First-principles data

Q: What does PBEsol give for Zn2SeTe [P-4m2] (-3.6% biaxial strain in the (001) plane)?
A: The theoretical smallest direct gap is 0.846 eV.
Experiment gives unstrained ZnSe0.5Te0.5 (alloy, F-43m) a band gap of 2.12 eV.

Q: What does r2SCAN+rVV10 give for the (103) surface of cesium platinum phosphide CsPt₂P₂ [I4/mmm, No. 139]?
A: The surface energy is 0.42 J/m².

Q: What does r2SCAN give for the barium magnesium fluoride BaMg₂F₆ [Fd-3m, No. 227]?
A: The net magnetic moment is 0.00 μB per atom.

Q: What does G0W0 from r2SCAN (with r2SCAN's spin-orbit coupling added) give for delafossite LuAgO2 [R-3m]?
A: The theoretical least direct gap by G0W0 with spin-orbit coupling is 4.57 eV and the theoretical excess of the least direct gap over the band gap by G0W0 with spin-orbit coupling is 0.68 eV.

Q: What does PET-MAD-S 1.6 (machine-learned potential) give for the cadmium lead selenide CdPbSe₂ [P-4m2, No. 115]?
A: The volume is 34.1 Å³ per atom.

Q: What does r2SCAN+rVV10 give for the cesium tin arsenide Cs₂SnAs₂ [Ibam, No. 72]?
A: The theoretical least direct gap is 1.62 eV.

Q: What does PET-OMat-S+D3(BJ) (machine-learned potential) give for a 2D slab of copper gallium iodide CuGaI₄ [C2/m, No. 12] (3L)?
A: The cleavage energy is 0.31 J/m².

Q: What does HSE06 give for KCN (potassium cyanide) [R3m, No. 160]?
A: The theoretical least direct gap is 7.25 eV, the density is 1.80 g/cm³ and the energy above competing phases is 148 meV/atom.
As measured, KCN (cubic, Fm-3m) has a density of 1.52 g/cm³ (298 K).

Task: estimate the PBEsol result for alpha-gallium nitride (at 12 gigapascals).
Answer: theoretical smallest direct gap 2.272 eV
In the lab, GaN (wurtzite, P63mc) at ambient pressure shows a band gap of 3.4 eV (at Γ).

Q: What does PET-OMat, harmonic (on a structure that the potential relaxed and DFT didn't) give for La₂C₃ (lanthanum sesquicarbide) [C2/m, No. 12]?
A: The lowest optical phonon at Γ (negative if imaginary) by a learned potential is 93 cm⁻¹, the highest phonon at Γ without the LO shift by a learned potential is 1540 cm⁻¹, the lowest phonon among the waves that double the cell (negative if imaginary) by a learned potential is 39 cm⁻¹, the most imaginary phonon (negative, or 0 if there is none) by a learned potential is 0 cm⁻¹, the top of the phonon spectrum by a learned potential is 1540 cm⁻¹ and the mean phonon frequency by a learned potential is 366 cm⁻¹.

Task: estimate the r2SCAN result for Nb9S [Amm2].
Answer: density 8.18 g/cm³, energy above competing phases 27 meV/atom, cohesive energy 6.30 eV/atom and states at Fermi level 1.11 per eV per atom

Task: estimate the revTPSS result for B1 sodium bromide.
Answer: volume 26.9 Å³ per atom
When it is measured, the volume is 26.65 Å³/atom (305 K, diffraction).

Task: estimate the vdW-DF3-opt2 result for IrTlOCl₄ [C2/m, No. 12].
Answer: theoretical band gap of a free layer 0.00 eV

Q: What does r2SCAN give for the technetium beryllium carbide TcBe₄C₃ [R-3m, No. 166] (remark: the magnetic order is undecided)?
A: The largest atomic moment is 1.01 μB, the magnetisation is 0.00 T, the size of the spin polarisation at Fermi level is 0.0 % and the lead of parallel spins over the best other order is -3.5 meV per magnetic atom.

Q: What does r2SCAN+rVV10 give for the sodium gallium iodide NaGaI₂ [Cmcm, No. 63] (remark: without LO-TO splitting)?
A: The highest zone-center phonon frequency is 166 cm⁻¹.

Task: estimate the HSEsol result for BaCdS2 [Pnma].
Answer: theoretical least direct gap 2.80 eV, density 4.96 g/cm³ and energy above competing phases 21 meV/atom

Task: estimate the r2SCAN result for Cs2Te [P42/mnm].
Answer: density 2.97 g/cm³ and energy above competing phases 121 meV/atom
When Cs2Te (Pnma) is measured, the density is 4.3 g/cm³ (pycnometric).

Q: What does r2SCAN+rVV10 give for the potassium silver gold chloride K₂AgAuCl₆ [P2₁/c, No. 14]?
A: The volume is 26.4 Å³ per atom.

Q: What does r2SCAN+rVV10 give for Na₇P₅O₁₆ [C2/c, No. 15]?
A: The formation energy is -2.39 eV per atom.

Task: estimate the r2SCAN+U result for HgAl2CrCl8 [P-4].
Answer: net magnetic moment 0.00 μB per atom

Task: estimate the r2SCAN result for the Ba-Sr-Au-Bi compound BaSrAuBi [P4/nmm, No. 129].
Answer: density 7.73 g/cm³, energy above competing phases 13 meV/atom and cohesive energy 3.39 eV/atom

Q: What does MACE-MPA-0 (machine-learned potential) give for the Fe-Pt-Ni compound Fe₂PtNi₉ [P4/mmm, No. 123]?
A: The volume is 11.5 Å³ per atom.

Task: estimate the r2SCAN linear response, mean field result for BaNiF₄ (barium nickel fluoride) [Cmc2₁, No. 36].
Answer: mean-field Néel temperature by linear response 173 K

Task: estimate the r2SCAN+rVV10 result for the barium cadmium antimonide Ba₃Cd₂Sb₄ [C2/m, No. 12].
Answer: net magnetic moment 0.00 μB per atom

Task: estimate the r2SCAN result for Ta6InGa [Pm-3].
Answer: density 14.72 g/cm³, energy above competing phases 104 meV/atom, cohesive energy 6.63 eV/atom and states at Fermi level 1.52 per eV per atom

Q: What does HSE06 give for S₂Br₂ (disulfur dibromide) [Aea2, No. 41]?
A: The theoretical band gap is 2.88 eV.

Task: estimate the HSE06 result for the strontium magnesium fluoride Sr₂MgF₆ [I4/mmm, No. 139].
Answer: net magnetic moment 0.00 μB per atom

Q: What does PBE give for the strontium lanthanum telluride SrLaTe₂ [R-3m, No. 166]?
A: The formation energy is -1.63 eV per atom.

Task: estimate the PBEsol result for hexagonal titanium diboride (at 5 gigapascals).
Answer: density of states within about 0.2 eV of the Fermi level 0.123 states/eV per atom, shear modulus (Hill average) 283.1 GPa, Young's modulus (Hill average) 637.7 GPa, elastic constant C11 711.4 GPa, elastic constant C12 80.36 GPa and elastic constant C13 123.9 GPa
When TiB2 (P6/mmm) at ambient pressure is measured, the shear modulus is 259 GPa (ceramic, extrapolated to zero porosity), the Young's modulus is 570 GPa (ceramic, 298 K), the C12 is 48 GPa (single crystal, dynamic resonance) and the C13 is 95.25 GPa (single crystal, 300 K). When TiB2 (hexagonal, P6/mmm) at ambient pressure is measured, the C11 is 671 GPa.

Task: estimate the r2SCAN, for the best-conducting or the mean polarisation result for the indium niobium molybdenum sulfide In₂NbMoS₄ [Pmm2, No. 25] (wavelength: 633, thickness: 10) (remark: above a zero of ε1 at 1.60 eV that is too damped to count).
Answer: energy of the lowest plasmon for the best-conducting or the mean polarisation 8.79 eV

Task: estimate the r2SCAN result for the titanium tantalum carbide TiTaC₂ [R-3m, No. 166].
Answer: resistivity times mean free path, ρλ (in the basal plane) 9.687 10⁻¹⁶ Ω m² and resistivity times mean free path, ρλ (along c) 9.207 10⁻¹⁶ Ω m²

Task: estimate the MACE-MPA-0 (machine-learned potential) result for BeMnN2 [P63/mmc].
Answer: formation energy -0.28 eV per atom